With OFR2, we obtain for Pt$_{3}$PdCoNiSi$_{3}$Ge$_{3}$ in No. 6 (1:1 superlattice) (remark: doubtful: it includes the strain energy of another functional's geometry) a formation energy of -0.36 eV/atom.
Calculations on Sc$_{6}$HfS$_{8}$ in No. 225 with r²SCAN yield a formation energy of -2.10 eV/atom.
With PET-OMat-S+D3(BJ) (machine-learned potential), we obtain for Bi$_{2}$H$_{2}$ClI$_{3}$ in No. 156 a formation energy of -0.44 eV/atom.
Calculations on Li3YSc2Te6 in C2/m with r2SCAN+rVV10 yield a formation energy of -1.43 eV/atom.
Calculations on cubic Laves phase GdIr$_{2}$ with r2SCAN+D3 yield a formation energy of -0.84 eV/atom. As measured, it has a formation enthalpy of -210 kJ/mol (powder, direct synthesis calorimetry).
Calculations on ScAl$_{3}$O$_{6}$ in No. 9 with r²SCAN yield a formation energy of -3.35 eV/atom.
With revTPSS, we obtain for Sc$_{4}$FeAl$_{3}$ in No. 123 (remark: doubtful: it includes the strain energy of another functional's geometry) a formation energy of -0.39 eV/atom.
With AM05, we obtain for VAl in No. 8 (remark: doubtful: it includes the strain energy of another functional's geometry) a formation energy of -0.19 eV/atom.
Calculations on Cd$_{4}$Hg$_{2}$Se$_{4}$TeS in No. 8 with r2SCAN-L yield a formation energy of -0.50 eV/atom.
With r2SCAN+rVV10, we obtain for ZnIn$_{2}$SnO$_{6}$ in No. 73 a formation energy of -1.84 eV/atom.
Calculations on Mo2VSe6 in C2/m with rev-vdW-DF2 yield a formation energy of -0.59 eV/atom.
Calculations on BaLa$_{2}$Hf(BO$_{3}$)$_{4}$ in No. 2 with r²SCAN yield a formation energy of -3.22 eV/atom.
Calculations on V$_{2}$RhPd$_{2}$ in No. 139 with r²SCAN yield a formation energy of -0.34 eV/atom.
Calculations on LaErAg$_{2}$Si$_{2}$ in No. 164 with PBEsol yield a formation energy of -0.59 eV/atom.
With r²SCAN, we obtain for MnPt$_{9}$Sb$_{2}$ in No. 123 a formation energy of -0.29 eV/atom.
Calculations on BeTe in No. 216 with B3LYP yield a formation energy of -0.56 eV/atom.
Calculations on K$_{2}$PdS$_{2}$ in No. 36 with LDA (remark: doubtful: it includes the strain energy of another functional's geometry) yield a formation energy of -1.01 eV/atom.
With r2SCAN+rVV10, we obtain for Rb2IrBr4F2 in I4/mmm a formation energy of -1.51 eV/atom.
With r²SCAN, we obtain for Na$_{2}$CeBiS$_{4}$ in No. 10 a formation energy of -1.49 eV/atom.
Calculations on YGaB$_{2}$O$_{6}$ in No. 148 with mBEEF yield a formation energy of -2.89 eV/atom.
With HSE06, we obtain for ZnGeN$_{2}$ in No. 26 a formation energy of -0.23 eV/atom.
Calculations on CsTlAgBr$_{6}$ in No. 5 with r2SCAN+rVV10 yield a formation energy of -0.79 eV/atom.
Calculations on MnCr$_{2}$TaO$_{8}$ in No. 65 with LDA (remark: not the ground state; doubtful: it includes the strain energy of another functional's geometry) yield a formation energy of -2.50 eV/atom.
With r²SCAN, we obtain for Ta$_{2}$Se$_{5}$ in No. 15 a formation energy of -0.66 eV/atom.
Calculations on DyAgSn in P63mc with r²SCAN yield a formation energy of -0.67 eV/atom.
With r2SCAN+U, we obtain for KCdUCl$_{6}$ in No. 163 a formation energy of -1.95 eV/atom.
Calculations on tetradymite-type Sb$_{2}$Te$_{2}$Se in No. 166 with r2SCAN+D3 yield a formation energy of -0.20 eV/atom.
With r2SCAN+rVV10, we obtain for SnGeTe$_{3}$ in No. 14 a formation energy of -0.11 eV/atom.
With r²SCAN, we obtain for Sc$_{10}$ZrO$_{2}$N$_{10}$ in No. 12 a formation energy of -2.35 eV/atom.
With HSE06, we obtain for LaRhTl$_{4}$Si$_{2}$ in No. 123 a formation energy of -0.11 eV/atom.
With r²SCAN, we obtain for VMoC in P21/c a formation energy of -0.37 eV/atom.
With LDA, we obtain for BeCd2ZnSe4 in R3m (remark: doubtful: it includes the strain energy of another functional's geometry) a formation energy of -0.55 eV/atom.